First-principles data

compound & symmetry & case & measured & theory & remark & result \\
\hline
CsK2NpO5 & Immm & 237Np Mössbauer spectrum & - & DFT-r2SCAN & - & isomer shift (IS) at the Np site relative to NpAl2 -81 mm/s; eQV_zz(Np) -92.05 mm/s; V_zz(Np) -47.0 ×10²¹ V/m²; EFG asymmetry parameter η at the Np site 0.02 \\
BaMg5Bi4 & No. 164 & K_Ba, growth conditions most conducive to defect formation & - & r2SCAN+rVV10 with HSE06 band edges & - & ΔE_f(q = 0) with the Fermi energy at the VBM 0.28 eV; ΔE_f(q = -1) with the Fermi energy at the VBM 0.29 eV \\
α-lithium aluminate & No. 166 & - & LiAlO2 (P41212): volume 10.52 Å³/atom (diffraction) & vdW-DF-C09 & - & atomic volume 8.2 Å^3/atom \\
CsIr2As2 & I4/mmm & face: (0 0 1) & - & DFT-r2SCAN & - & Wulff-averaged surface energy 0.58 J/m2; largest {hkl} Wulff area fraction 48 %; flatness of the equilibrium crystal habit 2.44; elongation of the equilibrium morphology 1; sphericity Ψ of the equilibrium particle shape 0.82; formation energy of a 5 nm nanoparticle -0.441 eV per atom \\
Hf12ZrAl3 & No. 123 & neutral C_i, supercell of 32 atoms & - & DFT-r2SCAN & - & maximum change in position of a host atom 0.109 Å \\
InGa5Se5S & No. 8 & - & - & r2SCAN+D3(BJ) & - & atomic volume 24.8 Å^3/atom \\
CaBi & No. 194 & - & - & rev-vdW-DF2 & - & formation energy -0.82 eV per atom \\
Ti2AlC MAX phase & - & uniaxial ε_[0001] = +2%, ε_⊥ = 0 & - & DFT (LDA) & - & density of states N(E) averaged over approximately E_F ± 0.2 eV 0.357 states/eV per atom \\
CuSnAsS4 & No. 74 & neutral Cu_Sn, supercell of 28 atoms & - & DFT-r2SCAN & - & mean outward displacement of first-shell atoms from the defect site -0.110 Å; maximum change in position of a host atom 0.196 Å \\
La(NO3)3 & No. 14 & - & La(NO3)3 (phase not stated): refractive index 1.598 (at 589 nm) & r2SCAN+rVV10 shifted to the HSE06 gap & - & n(0) 1.67; optical permittivity ε_opt 2.79; real part of the complex refractive index at 589 nm 1.70; birefringence in the long-wavelength limit 0.115; birefringence Δn at 589 nm 0.122; Abbe number 38 \\
BaLa2Mn3O9 & P-3c1 & - & - & r2SCAN+U & - & atomic volume 12.0 Å^3/atom \\
Sr2AlSn2 & Ibam & - & - & DFT-r2SCAN & - & real part of the dielectric function at 633 nm 7.9; optical dielectric constant (imaginary part, 633 nm) 10 \\
Mo2SbSe2 & No. 11 & - & - & DFT-r2SCAN & - & second-order elastic constant C11 157 GPa; second-order elastic constant C12 52.5 GPa; second-order elastic constant C13 50.6 GPa; second-order elastic constant C22 175 GPa; second-order elastic constant C23 55.2 GPa; second-order elastic constant C33 129 GPa \\
Lu4Te2SeS & No. 10 & - & - & DFT (LDA) & - & density of states N(E) averaged over approximately E_F ± 0.4 eV 0.392 states/eV per atom \\
Rb4PtO4 & No. 12 & - & - & DFT-r2SCAN & - & formation energy -1.23 eV per atom \\
GdMoO4Br & No. 2 & - & - & DFT-r2SCAN & - & closest Mo–O contact distance 1.74 Å; closest Gd–O contact distance 2.31 Å; closest Gd–Br contact distance 2.91 Å \\
ZrRuRhSn & No. 216 & - & - & DFT-r2SCAN & - & unsigned on-site spin magnetic moment (Ru, w/ SOC) 0.56 μB; unsigned on-site spin magnetic moment (Rh, w/ SOC) 0.46 μB; net spin moment μ_S from a spin-orbit calculation 0.99 μB per formula unit \\
CaNi2Ir3 & No. 191 & - & - & DFT-r2SCAN & - & bulk modulus B_0 205 GPa \\
Hf2Ni2GaBi & No. 122 & - & - & DFT-r2SCAN & - & distance to the convex hull 0.0 meV/atom; cohesion energy 5.06 eV per atom; ρ_calc 11.4 g/cm³; SOC-corrected formation energy -0.518 eV per atom \\
MgPtPdSi & No. 47 & - & - & DFT-PBEsol & - & softest optical mode frequency at q = 0 (negative if unstable) 62.78 cm^-1 \\
BaPd3Bi & Imma & - & - & r2SCAN+rVV10 & - & unsigned quadrupole coupling constant (QCC) of Bi 280 MHz; highest-frequency Bi NQR line 46.4 MHz \\
Zr5Ge2 & No. 15 & - & - & DFT-r2SCAN & - & interband contribution to ε_2 at 0.5 eV 59; interband contribution to ε_2 at 0.75 eV 52; interband contribution to ε_2 at 1 eV 40; interband contribution to ε_2 at 1.25 eV 28; interband contribution to ε_2 at 1.5 eV 24; interband contribution to ε_2 at 2 eV 19 \\
MnSc2TiO6 & No. 146 & - & - & r2SCAN+U and HSE06 & - & highest longitudinal piezoelectric constant e 1.27 C m⁻²; maximum d_33 over all directions 6.0 pC/N; maximum shear piezoelectric response d_shear 10.4 pC/N; magnitude of the hydrostatic piezoelectric strain constant 5.6 pC/N; effective g_33 along the optimum direction 31.0 mV m/N; maximum thickness-mode electromechanical coupling coefficient k_t² 3.2 % \\
BiGeTe3 & No. 162 & Sb_Te, growth conditions most conducive to defect formation & - & r2SCAN+rVV10 with HSE06 band edges & - & formation energy for E_F in the middle of the band gap 0.53 eV \\
K2Li2Cd2Se3S & No. 5 & - & - & PET-MAD-S 1.6 (machine-learned potential) & - & softest optical mode frequency at q = 0 (negative if unstable) 48.08 cm^-1 \\
BaCuSi3 & No. 107 & - & - & DFT-r2SCAN & - & closest Cu–Si contact distance 2.44 Å; Si–Si nearest-neighbor distance 2.55 Å; closest Ba–Si contact distance 3.32 Å \\
In2PtAg & P4/mmm & - & - & WC & doubtful: it relaxed to a cell whose proportions differ from the given one's by over 8% & atomic volume 18.7 Å^3/atom \\
Ca3Ga5 & No. 63 & - & - & HSE06 + SOC & - & n_i(300 K) 3.1e+21 cm⁻³; n_i(600 K) 3.1e+21 cm⁻³; n_i(900 K) 3.2e+21 cm⁻³ \\
Sc3PdAl3Si2 & No. 189 & - & - & MACE-MPA-0 (machine-learned potential) & - & Hill shear modulus 64.18 GPa; modulus of elasticity (Hill average) 159.3 GPa; elastic tensor component C11 169.0 GPa; elastic tensor component C12 58.31 GPa; elastic tensor component C13 71.55 GPa; elastic tensor component C33 184.2 GPa \\
SmRhGe & No. 62 & - & - & DFT-r2SCAN & - & interband contribution to ε_2 at 3 eV 12; interband contribution to ε_2 at 5 eV 9.2 \\
WAu2Ag & No. 123 & - & - & DFT-PBEsol & - & atomic volume 16.4 Å^3/atom \\
Sr2PdPt3As4 & P-4m2 & - & - & DFT-r2SCAN & - & Sr 4d partial density of states at the Fermi level per eV per Sr atom 0.38; Pd 4d partial density of states at the Fermi level per eV per Pd atom 0.59; Pt 5d partial density of states at the Fermi level per eV per Pt atom 0.49; As 4s partial density of states at the Fermi level per eV per As atom 0.076; As 4p partial density of states at the Fermi level per eV per As atom 0.57 \\